| compound | space group | system | method | result | expt. |
|---|---|---|---|---|---|
| Mn3Cr2Ge3O12 | Ia-3d | - | r2SCAN+U | volume 11 Å³ per atom | volume 10.80 Å³/atom (293 K, diffraction) |
| VAsO4 | #60 | - | G0W0@r2SCAN (with r2SCAN's spin-orbit coupling added) | calculated least direct gap by G0W0 with spin-orbit coupling 4.51 eV; calculated excess of the least direct gap over the band gap by G0W0 with spin-orbit coupling 0.06 eV | - |
| Au3AgY2 | #164 | - | r2SCAN | interband ε2 (3 eV) 5.9; interband ε2 (5 eV) 6.2 | - |
| MoWSe2S2 | #187 | - | r2SCAN+rVV10 | mean Bader charge (W) 1.48 e; mean Bader charge (Mo) 1.03 e; mean Bader charge (Se) -0.51 e; mean Bader charge (S) -0.74 e | - |
| Pt2YSrP2 | #164 | - | r2SCAN | field gradient Vzz (Sr) -3.01 ×10²¹ V/m²; field gradient's asymmetry (Sr) 0.00; quadrupole coupling size (Sr) 22.2 MHz; highest NQR line (Sr) 3.70 MHz; field gradient Vzz (Y) -1.16 ×10²¹ V/m²; field gradient's asymmetry (Y) 0.00 | - |
| diamond cubic silicon | - | carbon at a substitutional site next to zinc at a substitutional site (C_Si–Zn_Si) | r2SCAN | lowest energy found relative to the nearest pair (charge -2, 3.85 Å apart) 0.49 eV; lowest energy found relative to the nearest pair (charge -2, 4.52 Å apart) 0.62 eV; lowest energy found relative to the nearest pair (charge -2, 5.45 Å apart) 0.58 eV | - |
| CdTlGeBr5 | #15 | - | r2SCAN+rVV10 | energy above hull 79 meV/atom; cohesive energy 2.68 eV/atom; density 4.97 g/cm³; formation energy with spin-orbit coupling -0.757 eV/atom | - |
| β-gallium(III) oxide | #12 | gallium-site titanium next to gallium-site zinc (Ti_Ga–Zn_Ga) | r2SCAN | transition level above valence band (+2/+1) -0.35 eV; transition level above valence band (+1/0) 0.00 eV; transition level above valence band (0/-1) 3.50 eV | - |